Calculated properties

Compound; Symmetry; Case; Theory; Remark; Result; expt.
Bi3SbTe6; Pm; sheet, 2 layers; PBE+D3; -; cleavage energy 0.34 J/m2; -
Ag2SnCl6; Fm-3m, #225; -; PBEsol; -; "density 4.264 g/cm³; mean distance to the nearest neighbour 2.619 Å; lattice constant a 9.481 Å; mean distance from the Ag site to its 12 nearest neighbours 3.352 Å"; -
ScCrH4; P4/mmm, #123; -; r2SCAN; -; volume 7.8 Å³/atom; -
MoP; P-6m2, #187; -; r2SCAN; -; volume 14.4 Å³/atom; volume 14.35 Å³/atom (diffraction)
Cs2RbYF6; Fm-3m; -; HSE06; -; calculated band gap 8.32 eV; -
NaCuSnTe2; P4/nmm, #129; -; HSE06; -; calculated band gap 0.85 eV; -
GaAlAs2; P-4m2, #115; -; PBEsol; -; "lattice constant a 4.016 Å; lattice constant c 11.32 Å; density 4.485 g/cm³; mean distance to the nearest neighbour 2.456 Å"; -
Rb5Nb4VO15; P1, #1; -; r2SCAN; -; formation energy -2.65 eV/atom; -
TaSiC2; P3m1, #156; -; PBE; -; "density of states within about 0.2 eV of the Fermi level 0.488 states/eV per atom; mean Fermi velocity 3.303 10⁵ m/s; Drude plasma energy (mean over directions) 3.784 eV; Drude plasma energy (in the basal plane) 3.713 eV; Drude plasma energy (along c) 3.921 eV; resistivity times mean free path, ρλ (mean over directions) 14.03 10⁻¹⁶ Ω m²"; -
ScHfTe2; P6_3/mmc, #194; -; r2SCAN; -; "density 8.21 g/cm³; cohesive energy 4.74 eV/atom; states at Fermi level 0.51 per eV per atom"; -
Sr2Hg4TlIn; R-3m, #166; -; MACE-MPA-0 (machine-learned potential); -; lowest optical phonon at the zone centre (negative if imaginary) 29.29 cm⁻¹; -
WC-type OsB; -; -; HSE06; -; density 16.41 g/cm³; -
Mn3Ni2Cu4Al3; P-3m1; -; r2SCAN; -; calculated band gap 0.00 eV; -
Sc2InAlN4; Pmmm, #47; -; PBE; -; "lattice constant a 3.129 Å; lattice constant b 4.511 Å; lattice constant c 6.335 Å; density 5.342 g/cm³; mean distance to the nearest neighbour 2.171 Å; shortest distance from N to its first shell of neighbours 2.095 Å"; -
LiRu2Rh2; R-3m, #166; -; r2SCAN; -; magnetic moment 0.00 μB/atom; -
TlOCl; Pmmn, #59; -; an optimally tuned hybrid (PBE-based); -; "tuned share of exact exchange at short range 32.5 %; spread of the Wannier function that it's tuned on 1.32 Å²"; -
Cu; Fm-3m, #225; -1.5% isotropic strain within the (001) plane; ADP (force field); -; volume 11.7 Å³/atom; unstrained Cu (Fm-3m): volume 11.83 Å³/atom (diffraction)
Sn2BiNbO6; R3, #146; sheet, N = 2 layers; HSE06@PBE; -; calculated smallest direct gap 3.524 eV; -
hcp Al; P6_3/mmc, #194; (11-20) surface plane, 10.0 Å thin film; PBE; -; surface energy 0.97 J/m2; Al (Fm-3m): mean surface energy 0.98 J/m²
KF5; I4/mmm, #139; -; vdW-DF3-opt2; -; formation energy -1.09 eV/atom; -
Y3InO6; Ia-3, #206; -; r2SCAN; -; magnetic moment 0.00 μB/atom; -
corderoite (Hg3S2Cl2); I2_13, #199; -; HSE06; -; "calculated least direct gap 3.10 eV; density 6.45 g/cm³; energy above competing phases -51 meV/atom"; optical gap 3.2 eV, density 6.89 g/cm³ (corderoite (α), cubic)
B1 LaSe; -; -; PET-OMAD-S (machine-learned potential); without LO-TO splitting; highest zone-center phonon 161 cm-1; -
SeS2; C2, #5; 2 GPa; PBE+D3(BJ); -; volume 21.3 Å³/atom; -
BeO; P6_3/mmc, #194; -; r2SCAN; -; magnetic moment 0.00 μB/atom; -
MoSi2-type OsAl2; -; -1% isotropic strain within the (110) plane; PBEsol; -; strain normal to the (110) plane 0.489 %; -
SrCd2Si2; I4/mmm, #139; -; PET-OMAD-S (machine-learned potential); -; "elastic constant C44 32.34 GPa; Poisson's ratio (Hill average) 0.304; longitudinal speed of sound in a polycrystal 4.137 km/s; transverse speed of sound in a polycrystal 2.195 km/s; elastic Debye temperature 261.8 K"; -
ZnTe with 3% MgTe, doped with 10^15.5 cm⁻³ Li, grown at 800 °C with anion share 0.55 and 10^0 bar of hydrogen, annealed at 450 °C; -; -; VASP (PBEsol); -; log10 of the holes per cm³ 18.29; -
Ge7Si5; P3m1, #156; boron incorporated on the silicon sublattice (site 1 of 5), substituted fraction x = 1/15; r2SCAN; -; "lattice constant a 3.908 Å; lattice constant c 19.09 Å; mean distance from the doped site to its 4 nearest neighbours 2.105 Å; change in volume per atom -2.466 %"; -
La3MgSb5; P6_3/mcm, #193; -; r²SCAN+rVV10; -; calculated band gap 0.00 eV; -
TiTaC2; P4/mmm, #123; -; PBEsol; -; elastic Debye temperature 718.1 K; -
ScInN2; P-4m2; -1.2% uniaxial strain along [001]; PBEsol; -; "lowest optical phonon at the zone centre (negative if imaginary) 162.2 cm⁻¹; mean lattice thermal conductivity at 300 K 53.47 W/(m K); lattice thermal conductivity across the c axis at 300 K 61.91 W/(m K); lattice thermal conductivity along the c axis at 300 K 36.57 W/(m K); mean lattice thermal conductivity at 300 K with a single isotope of each element 53.75 W/(m K)"; -